When Ti6MnSe2 (space group P-62m) is calculated with r2SCAN+SOC, the spin magnetisation is 0.19 T. We ran r2SCAN+SOC on Mn₂Pd₉Bi (space group P4/mmm, no. 123) and found that its spin magnetisation is 0.62 T. When Cr₃N₂ (space group I4/mmm, no. 139) is calculated with r2SCAN+SOC, the spin magnetisation is 0.48 T. We ran r2SCAN+SOC on FeIrB (space group Fdd2, no. 43) and found that its spin magnetisation is 0.97 T. We ran r2SCAN+SOC on Ni₅Pt₆Sb (space group Immm, no. 71) and found that its spin magnetisation is 0.39 T. When Ni2MnIn (Fm-3m) is measured, the saturation moment per atom is 1.028 μB (5 K, SQUID magnetometry). When L21 Ni₂MnIn is calculated with r2SCAN+SOC, the spin magnetisation is 1.04 T. We ran r2SCAN+SOC on Co5Ir (space group Cmmm) and found that its spin magnetisation is 1.76 T. We ran r2SCAN+SOC on Hf3Fe8In (space group R3m) and found that its spin magnetisation is 1.05 T.